Computed values

With DFT-r2SCAN, we obtain for ordered Hf₀.₅Zr₀.₅As (space group P6̄m2, hexagonal) (remark: metallic, and in good metals electrons carry most of the heat) a bulk/shear modulus ratio of 1.82, a longitudinal speed of sound of 5.11 km/s, a v_t of 2.88 km/s, a mean acoustic wave velocity of 3.20 km/s, a Debye temp. of 350 K and a glass limit of κ_lat of 0.82 W/(m·K).
Calculations on rhombohedral perovskite CuLaO₃ with PET-OMat-S (machine-learned potential) yield a volume of 11.8 Å3/atom. When it is measured, the volume is 11.54 Å³/atom (diffraction).
Calculations on NbScBa₂O₆ (space group C2/m, monoclinic) (same cell size and shape as Sr₂ScNbO₆) with HISS yield a calculated lowest direct band-gap energy E_dir of 5.119 eV.
With WC, we obtain for InPd₃ (space group Pm3̄m, cubic) a lowest optical phonon frequency at Γ (imaginary shown as negative) of 124.3 1/cm.
Calculations on strontium pyrotantalate (space group Cmc2₁, orthorhombic) with r2SCAN+rVV10 yield a mass per unit volume of 7.10 g/cc, an E_compound − E_competing phases of -4 meV/atom and a cohesive energy per atom of 7.06 eV atom⁻¹.
With DFT-r2SCAN, we obtain for Fe₄W (space group I4/mmm, tetragonal) a formation enthalpy of 0.08 eV atom⁻¹.
Calculations on SnAl₄In₃Ba₂ (space group P4̄m2, tetragonal) with DFT-r2SCAN yield an unscreened free-carrier plasma energy ħω_p of 4.55 eV, a lowest principal unscreened plasma frequency of 1.81 eV, a lowest plasmon frequency of 11.30 eV, a solar absorptance of an opaque sample of 38 %, a visible light transmittance of a 10 nm film of 15 % and a width of the energy range where the principal components of Re ε differ in sign of 0.17 eV.
Calculations on La4ZnSi (space group F-43m) with DFT-r2SCAN yield a volume of 30.8 Å3/atom.
With DFT-r2SCAN, we obtain for ordered TiGe₀.₂₅Si₁.₇₅ (space group I2₁2₁2₁, orthorhombic) an average vacancy-set energy of 2.31 eV.
Calculations on MgTiO₄B (space group Pmc2₁, orthorhombic) with r2SCAN+U yield a calculated bandgap of 1.88 eV.
Calculations on Ge_Si (site 2 of 3) in Fe₁₁Si₅ (space group Pm3̄m, cubic) (on 1 of 10 sublattice sites) with DFT-HSE06 yield a density of states within about 0.4 eV of the Fermi energy of 0.418 states/eV per atom, a net spin magnetic moment per cell of 49.74 μ_B and a maximum atom-resolved spin moment of 2.952 μ_B.
With DFT-r2SCAN, we obtain for VTa₄B₂As (space group I4/mcm, tetragonal) a volume of 13.4 Å3/atom.